Simulation summary

formula	space group	system	theory	remark	result	measured
CuAgO₂	C2/m, monoclinic	-	HSE06	-	formation energy per atom -0.27 eV per atom	-
Pt₃Mg₂Si₅	Cmc2₁, orthorhombic	-	r2SCAN	-	5d-projected electron count per Pt site in the occupied bands 9.0; mean energy of the filled platinum 5d states measured from the Fermi level -4.95 eV; 3p-projected electron count per Si site in the occupied bands 3.0; mean energy of the filled silicon 3p states measured from the Fermi level -4.46 eV	-
NiY₄SeS₂	P2/m, monoclinic	-	r2SCAN	metallic, and in good metals electrons carry most of the heat	ratio of bulk modulus to shear modulus 1.85; P-wave velocity VP 5.14 km s⁻¹; shear sound velocity 2.88 km s⁻¹; Debye velocity 3.21 km s⁻¹; ΘD 340 K; κL,min 0.77 W/(m·K)	-
ZnLa₂BaO₅	I4/mcm, tetragonal	La_Ba, at the defect's most favorable μ limit	r²SCAN with HSE06 band edges	further charges may be stable	defect formation energy ΔHD,q (q = +1, EF = EV) -2.04 eV; defect formation energy ΔHD,q (q = -1, EF = EV) 7.19 eV	-
NaCl(100) (Fm3̄m) on top of MgGeP₂(001) (I4̄2d), lattice match 2	-	-	r²SCAN+rVV10	-	ideal work of separation 0.403 J m⁻²; shortest distance across the interface 2.61 Å; interfacial dipole -1.72 eV	-
C₄H₁₆I₄N₂O₂Sn	P2₁/c, monoclinic	-	r²SCAN+rVV10	-	average volume per atom 13.4 Å3/atom	volume = 13.93 Å³/atom (296 K, diffraction)
CrMnLiF₆	P3̄1c, trigonal	-	r²SCAN+U	-	E_above_hull 62 meV per atom; D_calc 3.64 g/cm³	CrMnLiF6 (trigonal, P321): density = 3.698 g/cm³ (X-ray density)
IrFeZr₄	I422, tetragonal	-	r2SCAN	-	zirconium 4d density of states at the Fermi energy per eV per zirconium atom 0.75; iron 3d density of states at the Fermi energy per eV per iron atom 0.68; iridium 5d density of states at the Fermi energy per eV per iridium atom 0.24	-
Ga₂CoFe	P4/mmm, tetragonal	-	r2SCAN	-	real part ε1 of the complex permittivity for 633 nm light 3.3; ε″(633 nm) 23	-
MgTeO4	P2/c	O vacancy, site 4g at 0.24 0.12 0.59	r²SCAN with HSE06 band edges	further charges may be stable	(+1/+2) charge transition level above the VBM 1.01 eV; (+1/+2) charge transition level below the CBM 2.60 eV; (0/+1) charge transition level above the VBM 1.40 eV; (0/+1) charge transition level below the CBM 2.21 eV	-
Ga₂CuAsTe₂	I4̄m2, tetragonal	-	r²SCAN+rVV10	-	magnitude of CQ(Ga) 8.42 MHz; highest Ga NQR frequency 4.39 MHz; EFG Vzz (As) -2.13 ×10²¹ V/m²; As-site field-gradient asymmetry parameter 0.00; magnitude of CQ(As) 16.0 MHz; highest As NQR frequency 8.02 MHz	-
Cd3ZnSeTe3	R3m	-2.25% biaxial strain in the (10-10) plane	r²SCAN+D3(BJ)-ATM	-	energy relative to the unstrained structure 7.246 meV per atom; average in-plane stress (tensile positive) -1.647 GPa	-
Ni₂₁Sc₂B₆	Fm3̄m, cubic	-	r2SCAN	-	magnetic moment per atom 0.04 Bohr magnetons per atom	-
Cr₃Zr₂Si	Cmcm, orthorhombic	-	r2SCAN	-	Zr local moment -0.23 μB	-
Y₈AsP₃Se₄	R3̄m, rhombohedral	-	r2SCAN	-	average volume per atom 23.7 Å3/atom	-
RhAgBaF₆	P312, trigonal	-	r²SCAN + SOC	-	energy separation of the spin-split valence bands 36 meV; spin splitting ΔCB 22 meV	-